Computed values

| formula | space group | case | theory | remark | result | experimental value |
|---|---|---|---|---|---|---|
| triclinic Na₂NiSi₄O₁₀ | P1̄, No. 2 | - | r2SCAN+U | - | hydrostatic pressure coefficient of the energy gap -35.1 meV/GPa; calculated change in band gap per unit volumetric strain 1.75 eV; calculated aV (lowest direct gap) 0.14 eV; fractional change in magnetic moment per fractional change in volume -0.02; K 49.7 GPa | - |
| Mn2Ni5Al | Fmmm | - | r2SCAN | - | average Bader charge of Mn 0.55 e; average Bader charge of Ni -0.59 e; average Bader charge of Al 1.85 e | - |
| tetragonal Mg₆NiMnO₈ | P4/mmm, No. 123 | calculated at 600 K | r2SCAN+U | - | κL along a 13 W/mK; lattice thermal conductivity along [010] 13 W/mK; lattice thermal conductivity along the c axis 10 W/mK | - |
| triclinic Ra₃Sr₃S₂O₄ | P1̄, No. 2 | - | r2SCAN | - | CBM effective mass 0.56 mₑ | - |
| rhombohedral As₂O₃ | R3m, No. 160 | -1% axial strain in the [11̄00] direction | r2SCAN+D3(BJ) | - | harmonic mean of the directional hole effective masses 1.150 mₑ; ΔE vs. the undeformed cell 0.741 meV/atom; σ (uniaxial, tension positive) -1.317 GPa | - |
| orthorhombic ZrCoNi₅Si₆ | Cmm2, No. 35 | - | PBEsol | doubtful: the average over energy may be far from the value at the Fermi level itself, and can even change the other way | mean density of states in a window of roughly ±0.4 eV centred on EF 0.612 states/eV per atom | - |
| tetragonal TlSe | - | calculated at 300 K | r2SCAN+rVV10 | - | κL along a 0.37 W/mK; lattice thermal conductivity along [010] 0.37 W/mK; lattice thermal conductivity along the c axis 0.96 W/mK | thermal conductivity = 0.62 W/(m K) (295 K, less the electrons' part, lattice part), thermal conductivity = 0.5 W/(m K) (300 K) |
| Cu3Si | Cmmm | - | r2SCAN | - | elastic tensor component C44 73.7 GPa; elastic tensor component C55 47.1 GPa; elastic tensor component C66 92.1 GPa | - |
| Pt7Au | Fm-3m | - | r2SCAN | - | elastic tensor component C11 301 GPa; elastic tensor component C12 233 GPa; elastic tensor component C44 72.9 GPa | - |
| rhombohedral AgIn₃Sn₂S₈ | R3m, No. 160 | - | r2SCAN | - | plasma energy 0.55 eV; root-mean-square Fermi velocity 2.33 ×10⁵ m/s; ρλ 399 ×10⁻¹⁶ Ω m²; smallest intraband plasma frequency 0.40 eV; maximum plasma frequency 0.62 eV; ρλ product along the best axis 314 ×10⁻¹⁶ Ω m² | - |
| tetragonal ScAgAl₂ | P4/mmm, No. 123 | - | r2SCAN | - | shortest Ag–Al bond length 2.92 Å; shortest Sc–Al bond length 2.92 Å | - |
| YbNi2Si2 | I4/mmm | - | r2SCAN | - | net spin moment 0.00 μ_B/atom | - |